Simulation summary

Crystal	Space group	System	measured	Functional	Result
tetragonal rutile tin dioxide	-	+1.5% biaxial strain in the (001) plane	unstrained SnO2 (P42/mnm): C13 156 GPa (single crystal, ultrasonic pulse superposition), C44 103.1 GPa (single crystal, 300 K), Poisson's ratio 0.291 (polycrystal, 293 K); unstrained SnO2 (cassiterite (rutile structure), P42/mnm): C33 449.6 GPa (298 K)	PBEsol	elastic modulus C13 127.2 GPa; elastic modulus C33 403.0 GPa; elastic modulus C44 83.46 GPa; strain energy per atom 4.491 meV per atom; mean biaxial stress (tension positive) 4.091 GPa; Poisson's ratio (Voigt–Reuss–Hill average) 0.284
Mo2Ta	#139	-	-	PBE	elastic modulus C13 153.4 GPa; elastic modulus C33 402.9 GPa; elastic modulus C44 98.68 GPa; Poisson's ratio (Voigt–Reuss–Hill average) 0.301; isotropic aggregate V_P 5.556 km/s; S-wave velocity of the polycrystalline material 2.964 km/s
ruthenium (Ru)	-	at 1.5 GPa	Ru (P63/mmc) at ambient pressure: C13 168 GPa, C33 624 GPa, transverse speed of sound 3.668 km/s (polycrystal, 293 K); Ru (hcp, P63/mmc) at ambient pressure: C44 185.3 GPa (single crystal, 173 K), Poisson's ratio 0.25, longitudinal speed of sound 6530 m/s (293 K)	PBEsol	elastic modulus C13 197.7 GPa; elastic modulus C33 714.9 GPa; elastic modulus C44 208.9 GPa; Poisson's ratio (Voigt–Reuss–Hill average) 0.246; isotropic aggregate V_P 7.146 km/s; S-wave velocity of the polycrystalline material 4.146 km/s
argutite (germanium dioxide)	-	at 8 GPa	GeO2 (P42/mnm) at ambient pressure: C13 187.4 GPa (single crystal, ultrasonics), C33 599.4 GPa (single crystal, ultrasonics); GeO2 (rutile structure, P42/mnm) at ambient pressure: C44 161.5 GPa (298 K); GeO2 (tetragonal, P42/mnm) at ambient pressure: Poisson's ratio 0.26 (isotropic average)	PBEsol	elastic modulus C13 195.8 GPa; elastic modulus C33 580.0 GPa; elastic modulus C44 154.8 GPa; Poisson's ratio (Voigt–Reuss–Hill average) 0.282
stishovite (silica)	#136	-	C13 203 GPa (stishovite (rutile structure), 298 K), C33 775 GPa (stishovite, Brillouin scattering), C44 252 GPa (stishovite (rutile structure), 298 K), Poisson's ratio 0.217 (stishovite, 298 K, isotropic aggregate average from single-crystal elastic constants), longitudinal speed of sound 11.9 km/s (stishovite), transverse speed of sound 7.174 km/s (polycrystal, ultrasonic)	LDA	elastic modulus C13 192.4 GPa; elastic modulus C33 743.0 GPa; elastic modulus C44 252.4 GPa; Poisson's ratio (Voigt–Reuss–Hill average) 0.215; isotropic aggregate V_P 11.87 km/s; S-wave velocity of the polycrystalline material 7.151 km/s
MoTiS2Te2	#187	-	-	PBE+D3(BJ)	elastic modulus C13 23.88 GPa; elastic modulus C33 74.92 GPa; elastic modulus C44 15.84 GPa; largest atomic spin magnetic moment 0.202 Bohr magnetons; Poisson's ratio (Voigt–Reuss–Hill average) 0.295
HfMoN2	P-6m2	-	-	r2SCAN	elastic modulus C13 221.8 GPa; elastic modulus C33 451.9 GPa; elastic modulus C44 136.0 GPa; direction-averaged Drude plasma frequency 3.594 eV; ħω_p,ab 3.817 eV; unscreened plasma frequency along c 3.100 eV
niccolite (nickel arsenide)	-	at 2 GPa	-	PBEsol	elastic modulus C13 120.6 GPa; elastic modulus C33 254.6 GPa; elastic modulus C44 69.19 GPa; Poisson's ratio (Voigt–Reuss–Hill average) 0.349; isotropic aggregate V_P 5.417 km/s; S-wave velocity of the polycrystalline material 2.610 km/s